Calculated properties

r2SCAN+rVV10 run on CuGa₂AsTe₂ [I4̄m2, #119], at T = 600 K finished: a-axis phonon thermal conductivity κph = 7.0 W/(m K), lattice thermal conductivity along the b axis = 7.0 W/(m K), κph ∥ c = 4.4 W/(m K)
r2SCAN+rVV10 run on MgCdSn2As4 [I-4], at 300 K finished: lattice heat conductivity = 7.5 W/(m K), monoisotopic lattice thermal conductivity = 7.6 W/(m K), lattice thermal conductivity at a crystallite size of 100 nm = 3.0 W/(m K), lattice thermal diffusivity (D_lat) = 5.3 mm²/s, ρc_v = 1.41 MJ/(m³ K), anharmonic linewidth/frequency (heat-capacity-weighted, %) = 0.98
r2SCAN+rVV10 run on Ag₂MgP₂S₆ [C2/c, #15], at T = 300 K finished: a-axis phonon thermal conductivity κph = 2.1 W/(m K), lattice thermal conductivity along the b axis = 1.8 W/(m K), κph ∥ c = 0.61 W/(m K)
DFT (r2SCAN) run on ZnAlBS₄ [I4̄, #82], at T = 600 K finished: lattice heat conductivity = 6.5 W/(m K), monoisotopic lattice thermal conductivity = 6.5 W/(m K), lattice thermal conductivity at a crystallite size of 100 nm = 3.4 W/(m K), lattice thermal diffusivity (D_lat) = 3.1 mm²/s, ρc_v = 2.08 MJ/(m³ K), anharmonic linewidth/frequency (heat-capacity-weighted, %) = 2.4
r2SCAN+U run on La₂CoPtO₆ [P2₁/c, #14], at T = 600 K finished: lattice heat conductivity = 2.5 W/(m K), monoisotopic lattice thermal conductivity = 2.5 W/(m K), lattice thermal conductivity at a crystallite size of 100 nm = 2.1 W/(m K), lattice thermal diffusivity (D_lat) = 0.80 mm²/s, ρc_v = 3.10 MJ/(m³ K), anharmonic linewidth/frequency (heat-capacity-weighted, %) = 5.3
r2SCAN+U run on 6H-Ba₃NiRu₂O₉, at T = 600 K finished: a-axis phonon thermal conductivity κph = 2.0 W/(m K), lattice thermal conductivity along the b axis = 2.0 W/(m K), κph ∥ c = 2.0 W/(m K)
r2SCAN+U run on BiFe₂ScO₆ [R3, #146], at T = 300 K finished: a-axis phonon thermal conductivity κph = 4.2 W/(m K), lattice thermal conductivity along the b axis = 4.2 W/(m K), κph ∥ c = 3.9 W/(m K)
r2SCAN+U run on Sr₂AlVO₅ [Ima2, #46], at T = 300 K finished: lattice heat conductivity = 4.6 W/(m K), monoisotopic lattice thermal conductivity = 4.6 W/(m K), lattice thermal conductivity at a crystallite size of 100 nm = 3.2 W/(m K), lattice thermal diffusivity (D_lat) = 1.9 mm²/s, ρc_v = 2.45 MJ/(m³ K), anharmonic linewidth/frequency (heat-capacity-weighted, %) = 2.1
r2SCAN+U run on Rb₂CoF₆ [Fm3̄m, #225], at T = 300 K finished: lattice heat conductivity = 1.4 W/(m K), monoisotopic lattice thermal conductivity = 1.4 W/(m K), lattice thermal conductivity at a crystallite size of 100 nm = 1.3 W/(m K), lattice thermal diffusivity (D_lat) = 0.69 mm²/s, ρc_v = 2.10 MJ/(m³ K), anharmonic linewidth/frequency (heat-capacity-weighted, %) = 5.9
DFT (r2SCAN) run on copper gallium sulfide (CuGaS₂) [Pmn2₁, #31], at T = 300 K finished: a-axis phonon thermal conductivity κph = 5.9 W/(m K), lattice thermal conductivity along the b axis = 5.5 W/(m K), κph ∥ c = 5.0 W/(m K) [experimental value: CuGaS2 (I-42d): thermal conductivity 9.3 W/(m K) (295 K)]
DFT (r2SCAN) run on Sc₂WO₆ [P4₂/mnm, #136], at T = 300 K finished: a-axis phonon thermal conductivity κph = 10 W/(m K), lattice thermal conductivity along the b axis = 10 W/(m K), κph ∥ c = 9.5 W/(m K)
DFT (r2SCAN) run on Ba2GeO4 [P21/c], at 300 K finished: a-axis phonon thermal conductivity κph = 0.85 W/(m K), lattice thermal conductivity along the b axis = 1.3 W/(m K), κph ∥ c = 0.84 W/(m K)
DFT (r2SCAN) run on Y2Ti2O5S2 [I4/mmm], at 300 K finished: a-axis phonon thermal conductivity κph = 9.0 W/(m K), lattice thermal conductivity along the b axis = 9.0 W/(m K), κph ∥ c = 3.7 W/(m K)
DFT (r2SCAN) run on SrAl₂C₂ [P3̄m1, #164], at T = 300 K finished: lattice heat conductivity = 20 W/(m K), monoisotopic lattice thermal conductivity = 20 W/(m K), lattice thermal conductivity at a crystallite size of 100 nm = 11 W/(m K), lattice thermal diffusivity (D_lat) = 9.2 mm²/s, ρc_v = 2.19 MJ/(m³ K), anharmonic linewidth/frequency (heat-capacity-weighted, %) = 0.91
r2SCAN+rVV10 run on SnI₂O₆F₂ [P2₁, #4], at T = 300 K finished: lattice heat conductivity = 2.9 W/(m K), monoisotopic lattice thermal conductivity = 2.9 W/(m K), lattice thermal conductivity at a crystallite size of 100 nm = 2.3 W/(m K), lattice thermal diffusivity (D_lat) = 1.3 mm²/s, ρc_v = 2.22 MJ/(m³ K), anharmonic linewidth/frequency (heat-capacity-weighted, %) = 2.2
DFT (r2SCAN) run on potassium barium phosphate (KBaPO₄) [Pnma, #62], at T = 300 K finished: a-axis phonon thermal conductivity κph = 1.2 W/(m K), lattice thermal conductivity along the b axis = 1.2 W/(m K), κph ∥ c = 1.1 W/(m K)
DFT (r2SCAN) run on RbCuO₂ [Cmcm, #63], at T = 300 K finished: a-axis phonon thermal conductivity κph = 1.6 W/(m K), lattice thermal conductivity along the b axis = 2.2 W/(m K), κph ∥ c = 12 W/(m K)
r2SCAN+U+rVV10 run on CsTi₂Cl₇ [P2/c, #13], at T = 600 K finished: a-axis phonon thermal conductivity κph = 0.38 W/(m K), lattice thermal conductivity along the b axis = 0.68 W/(m K), κph ∥ c = 0.67 W/(m K)
DFT (r2SCAN) run on CaAg₂F₈ [I422, #97], at T = 300 K finished: a-axis phonon thermal conductivity κph = 1.4 W/(m K), lattice thermal conductivity along the b axis = 1.4 W/(m K), κph ∥ c = 1.7 W/(m K)
DFT (r2SCAN) run on La₂Ta₂O₇F₂ [C2/m, #12], at T = 300 K finished: lattice heat conductivity = 5.8 W/(m K), monoisotopic lattice thermal conductivity = 5.8 W/(m K), lattice thermal conductivity at a crystallite size of 100 nm = 4.3 W/(m K), lattice thermal diffusivity (D_lat) = 2.5 mm²/s, ρc_v = 2.33 MJ/(m³ K), anharmonic linewidth/frequency (heat-capacity-weighted, %) = 2.3
DFT (r2SCAN) run on magnesium sulfide (MgS) [R3m, #160], at T = 300 K finished: lattice heat conductivity = 33 W/(m K), monoisotopic lattice thermal conductivity = 35 W/(m K), lattice thermal conductivity at a crystallite size of 100 nm = 17 W/(m K), lattice thermal diffusivity (D_lat) = 21 mm²/s, ρc_v = 1.60 MJ/(m³ K), anharmonic linewidth/frequency (heat-capacity-weighted, %) = 0.63
r2SCAN+U run on MoPO4 [Cmcm], at 300 K finished: lattice heat conductivity = 25 W/(m K), monoisotopic lattice thermal conductivity = 26 W/(m K), lattice thermal conductivity at a crystallite size of 100 nm = 12 W/(m K), lattice thermal diffusivity (D_lat) = 11 mm²/s, ρc_v = 2.27 MJ/(m³ K), anharmonic linewidth/frequency (heat-capacity-weighted, %) = 0.93
DFT (r2SCAN) run on Ag₂MnSnS₄ [I4̄2m, #121], at T = 300 K finished: lattice heat conductivity = 0.98 W/(m K), monoisotopic lattice thermal conductivity = 0.99 W/(m K), lattice thermal conductivity at a crystallite size of 100 nm = 0.81 W/(m K), lattice thermal diffusivity (D_lat) = 0.60 mm²/s, ρc_v = 1.63 MJ/(m³ K), anharmonic linewidth/frequency (heat-capacity-weighted, %) = 4.6
DFT (r2SCAN) run on CuGeSiP₃ [Cm, #8], at T = 600 K finished: lattice heat conductivity = 12 W/(m K), monoisotopic lattice thermal conductivity = 13 W/(m K), lattice thermal conductivity at a crystallite size of 100 nm = 5.7 W/(m K), lattice thermal diffusivity (D_lat) = 5.8 mm²/s, ρc_v = 2.15 MJ/(m³ K), anharmonic linewidth/frequency (heat-capacity-weighted, %) = 1.8
DFT (r2SCAN) run on ZnS [P3m1], at 300 K finished: a-axis phonon thermal conductivity κph = 31 W/(m K), lattice thermal conductivity along the b axis = 31 W/(m K), κph ∥ c = 27 W/(m K) [experimental value: ZnS (phase not stated): thermal conductivity 0.27 W/(cm K) (300 K, pulse method); ZnS (wurtzite, P63mc): thermal conductivity 27 W/(m K) (in the basal plane)]
DFT (r2SCAN) run on CuIrF₆ [P1̄, #2], at T = 600 K finished: a-axis phonon thermal conductivity κph = 2.9 W/(m K), lattice thermal conductivity along the b axis = 1.6 W/(m K), κph ∥ c = 3.5 W/(m K)
r2SCAN+rVV10 run on aluminum monoselenide (AlSe) [C2/m, #12], at T = 300 K finished: lattice heat conductivity = 7.2 W/(m K), monoisotopic lattice thermal conductivity = 7.6 W/(m K), lattice thermal conductivity at a crystallite size of 100 nm = 4.5 W/(m K), lattice thermal diffusivity (D_lat) = 4.9 mm²/s, ρc_v = 1.47 MJ/(m³ K), anharmonic linewidth/frequency (heat-capacity-weighted, %) = 0.82
DFT (r2SCAN) run on Sr2InRh3O8 [R3m], at 300 K finished: a-axis phonon thermal conductivity κph = 3.2 W/(m K), lattice thermal conductivity along the b axis = 3.2 W/(m K), κph ∥ c = 1.3 W/(m K)
DFT (r2SCAN) run on Ti₂CN [P4/mmm, #123], at T = 600 K (remark: metallic, and in good metals electrons carry most of the heat; by r2SCAN, their part is 48 W/(m K) at 300 K; the lattice part leaves out scattering by electrons, so may be too high) finished: a-axis phonon thermal conductivity κph = 17 W/(m K), lattice thermal conductivity along the b axis = 17 W/(m K), κph ∥ c = 17 W/(m K)
DFT (r2SCAN) run on Be2SnGeAs4 [I-4], at 600 K finished: a-axis phonon thermal conductivity κph = 14 W/(m K), lattice thermal conductivity along the b axis = 14 W/(m K), κph ∥ c = 12 W/(m K)
DFT (r2SCAN) run on Mg2CdO3 [P-3m1], at 300 K finished: a-axis phonon thermal conductivity κph = 12 W/(m K), lattice thermal conductivity along the b axis = 12 W/(m K), κph ∥ c = 7.9 W/(m K)
r2SCAN+U run on MgMnTi2O6 [R3], at 300 K finished: lattice heat conductivity = 8.3 W/(m K), monoisotopic lattice thermal conductivity = 8.3 W/(m K), lattice thermal conductivity at a crystallite size of 100 nm = 5.1 W/(m K), lattice thermal diffusivity (D_lat) = 2.8 mm²/s, ρc_v = 2.94 MJ/(m³ K), anharmonic linewidth/frequency (heat-capacity-weighted, %) = 2.2